DFT results

[r2SCAN+U] Zn2WO4 (space group C2/c), at 300 K: intragrain lattice thermal conductivity along a for a grain size of 100 nm = 1.4 W m⁻¹ K⁻¹, intragranular κ_lat along the b axis (grain size 100 nm) = 0.82 W m⁻¹ K⁻¹, c-axis lattice thermal conductivity of a single 100 nm grain = 1.9 W m⁻¹ K⁻¹
[DFT (r2SCAN)] strontium platinum aluminum phosphide Sr2Pt6AlP (space group R-3m) (remark: metallic, and in good metals electrons carry most of the heat): ratio of bulk modulus to shear modulus = 4.39, longitudinal elastic wave velocity (v_l) = 3.74 km s⁻¹, transverse sound velocity = 1.56 km s⁻¹, Debye sound velocity v_D = 1.77 km s⁻¹, characteristic Debye temperature Θ = 193 K, minimum lattice contribution to the thermal conductivity = 0.51 W m⁻¹ K⁻¹
[r2SCAN+U] CrVO4-type TiPO4 (space group Cmcm) (remark: without LO-TO splitting): highest phonon wavenumber at q = 0 (without LO–TO splitting) = 1136 cm^-1 [measured: highest zone-centre phonon 1138 cm⁻¹ (single crystal, 295 K, Raman scattering)]
[hybrid DFT (HSE06)] SrHfO3 (space group Imma): computed direct band gap = 5.725 eV [measured: SrHfO3 (Pnma): band gap 6.1 eV (film, spectroscopic ellipsometry)]
[HSE06 with spin–orbit coupling] InP/In0.6875Ga0.3125As0.375P0.625 heterostructure, coherently strained to (110)-oriented InP: conduction band offset ΔE_c (positive if lower in the first layer) = -0.162 eV, valence band offset ΔE_v (positive if lower in the second layer) = -0.225 eV, computed energy gap of the first layer = 1.384 eV, computed energy gap of the second layer = 0.997 eV
[DFT (r2SCAN)] scandium indium sulfide Sc3InS (space group Pm-3m) (remark: metallic, and in good metals electrons carry most of the heat): ratio of bulk modulus to shear modulus = 1.57, longitudinal elastic wave velocity (v_l) = 5.97 km s⁻¹, transverse sound velocity = 3.50 km s⁻¹, Debye sound velocity v_D = 3.88 km s⁻¹, characteristic Debye temperature Θ = 412 K, minimum lattice contribution to the thermal conductivity = 0.91 W m⁻¹ K⁻¹
[r2SCAN+rVV10] Br7 Cs1 Nb3 S1 (space group P2_1/c): V_zz at the Cs nucleus = -5.67 ×10²¹ V/m², EFG asymmetry (Cs) = 0.05, magnitude of the Cs quadrupole coupling constant = 0.470 MHz, max. NQR freq. (Cs) = 0.101 MHz, V_zz at the S nucleus = 3.77 ×10²¹ V/m², EFG asymmetry (S) = 0.12 [measured: quadrupole coupling 0.25 MHz (for Cs, roughly, for ¹³³Cs, at room temperature, by magic-angle-spinning NMR, on a polycrystal)]
[r2SCAN+rVV10 shifted to the HSE06 gap] magnesium antimonide Mg3Sb2 (space group Fdd2): computed absorption edge offset above E_g = 0.64 eV, direct absorption edge (α = 10 μm⁻¹) = 2.07 eV, direct contribution to the absorption coefficient at 589 nm = 11 per μm, theoretical maximum power conversion efficiency of a 0.5 μm thick solar cell from direct absorption = 13.5 %
[DFT (r2SCAN)] bismuth copper oxide BiCuO2 (space group C2/m): hole eff. mass (13° from bc-plane normal) = 1.7 m_0, hole effective mass along b = 3.0 m_0, hole effective mass m_h* at 13° from [001] = 11 m_0
[r2SCAN+U] actinium nickel ruthenium oxide AcNiRuO6 (space group P312): magnitude of the Ru spin magnetic moment with spin-orbit coupling = 1.50 Bohr magnetons
[hybrid DFT (HSE06)] YZn2Ga (space group Amm2): computed band gap = 0.00 eV
[r2SCAN+rVV10] Al1 O4 P1 (space group I-4): D_calc = 1.85 g/cm^3, energy above the convex hull of competing phases = 40 meV per atom, cohesive energy = 5.96 eV/atom [measured: Al1 O4 P1 (berlinite (α-quartz type), P3121): density 2.618 g/cm³ (298 K, X-ray diffraction)]
[DFT (r2SCAN)] barium magnesium oxide BaMg2O3 (space group Immm), under biaxial strain of -0.8% in the (100) plane: a = 3.625 Å, b lattice parameter = 4.131 Å, c = 10.47 Å, D_calc = 4.954 g/cm^3, mean nearest-neighbor separation = 2.142 Å, minimum first-shell coordination distance d_min of Ba = 2.748 Å
[AM05] NaIn3 (space group I4/mmm): formation energy from the elements = -0.08 eV/atom
[hybrid DFT (HSE06)] alpha-quartz SiO2 (space group P3_221), complex formed by a Ge dopant on a Si site and a Sn dopant on a Si site (Ge(Si)–Sn(Si)): E_b for Fermi energy at the valence band edge (energy released on pairing) = -0.02 eV, E_b for Fermi energy at mid-gap (energy released on pairing) = -0.02 eV, E_b for neutral pair from neutral constituents (energy released on pairing) = -0.02 eV
[DFT (r2SCAN)] CoIr3 (space group Pm-3m): Drude plasma energy ħΩ_p = 5.25 eV, √⟨v_F²⟩ = 3.96 ×10⁵ m/s, ρ_0 × λ = 7.67 ×10⁻¹⁶ Ω m²
[r2SCAN with HSE06 band edges] F1 P1 Sr1 Zn1 (space group P4/nmm), Zn vacancy (V(Zn)) (remark: further charges may be stable): (2+/0) level relative to the valence band maximum = 0.01 eV, (2+/0) level's depth below the conduction band minimum = 1.70 eV, (0/2−) level relative to the valence band maximum = 0.26 eV, (0/2−) level's depth below the conduction band minimum = 1.45 eV
[r2SCAN+rVV10] zirconium niobium telluride ZrNbTe3 (space group C2/m): magnitude of the Nb quadrupole coupling constant = 43.6 MHz, max. NQR freq. (Nb) = 7.00 MHz
[DFT (r2SCAN)] Gd1 O2 Te1 Y1 (space group I4mm): magnetic moment = 0.00 Bohr magnetons per atom
[hybrid DFT (HSE06)] HfSiC2 (space group Pmc21): computed band gap = 1.03 eV
[DFT (r2SCAN)] Sc4RuIn3 intermetallic (space group P4/mmm): maximum ρλ over the transport axes = 27.0 ×10⁻¹⁶ Ω m²
[DFT (r2SCAN)] V3Co4Zn (space group P4/mmm): ε′(633 nm) = 9.6, optical dielectric constant (imaginary part, 633 nm) = 38
[r2SCAN+U, by a search for non-collinear orders] lithium molybdenum oxide LiMoO2 (space group R-3m): net magnetic moment (non-collinear calculation) = 0.00 μB per formula unit
[hybrid DFT (HSE06)] cubic La2O3 (space group Ia-3), (111) face, terminated by 3 O over 3 O and 3 O, from the bulk band edges: valence band maximum below the vacuum level = 5.93 eV